Calculated properties

HSE06 run on orthorhombic gadolinium ferrite finished: calculated minimum direct band gap = 3.63 eV, calculated band gap with SOC = 3.63 eV; vs experimental value: band gap 2.18 eV (powder, UV-vis diffuse reflectance)
HSE06 run on O6 P2 Pt1 (Pmna) finished: calculated minimum direct band gap = 4.52 eV, calculated band gap with SOC = 4.21 eV, calculated spin-orbit-corrected direct band-gap energy = 4.30 eV
r²SCAN run on Cr2 K2 O8 Pb1 (R-3m) finished: calculated minimum direct band gap = 2.78 eV, calculated band gap with SOC = 2.48 eV
HSE06+D3 run on NdSb3Te6 (R-3m) (remark: 4f levels left out) finished: calculated minimum direct band gap = 0.84 eV, calculated band gap with SOC = 0.61 eV
HSE06 run on Am1 Br6 Cs2 Cu1 (Fm-3m) finished: calculated minimum direct band gap = 1.10 eV
HSE06 run on RbSc(SeO3)(SeO4) (R-3m) finished: calculated minimum direct band gap = 5.75 eV, calculated band gap with SOC = 5.55 eV
r²SCANh run on Ba1 In2 Te4 (Cccm) finished: calculated minimum direct band gap = 1.97 eV, calculated band gap with SOC = 1.62 eV, volumetric mass density = 5.36 g/cm3, energy relative to competing phases = -58 meV atom⁻¹
HSE06 run on Al1 F1 In2 O4 (Pnma) finished: calculated minimum direct band gap = 3.52 eV, calculated band gap with SOC = 3.50 eV